crystal, space group, functional, remark, result, measured
Cs5KAsI3, "Amm2, #38", r²SCAN, -, formation energy -1.19 eV/atom, -
rubidium tungsten fluoride (Rb2WF7), "C2/c, #15", r²SCAN+U shifted to the HSE06 gap, -, theoretical onset above band gap 3.16 eV; onset of direct absorption at 10 per μm 6.34 eV; direct absorption at 589 nm 0.00 per μm; efficiency of an ideal solar cell 0.5 μm thick by direct absorption 0.9 %, -
LaRuSbO, "P4/nmm, #129", r²SCAN, -, interband ε2 (3 eV) 6.2; interband ε2 (5 eV) 6.9, -
indium tantalum oxide (InTaO4), "F-43m, #216", LDA, without LO-TO splitting, highest zone-center phonon 1021 cm-1, "InTaO4 (P2/c): highest zone-centre phonon = 829 cm⁻¹ (powder, Raman scattering)"
Hf2InC MAX phase, -, LAK, -, formation energy -0.73 eV/atom, -
SrNiGe2Si, "I4mm, #107", r²SCAN, -, reflectance (450 nm) 52 %; reflectance (550 nm) 50 %; reflectance (633 nm) 50 %; reflectance (650 nm) 51 %, -
Pd2NbIn intermetallic, "P4/mmm, #123", r²SCAN, -, interband ε2 (3 eV) 16; interband ε2 (5 eV) 10, -
K2NaAlH6, Fm-3m, r²SCAN, -, highest NQR line (H) 0.034 MHz, -